The first ionization potential is 7.64 eV for Ni, 5.69 eV for Sr, 7.88 eV for Co, 7.36 eV for Ru, 6.25 eV for Yb, 5.38 eV for Ac, 6.56 eV for Sc, 5.47 eV for Pr, 12.97 eV for Cl and 8.44 eV for Os.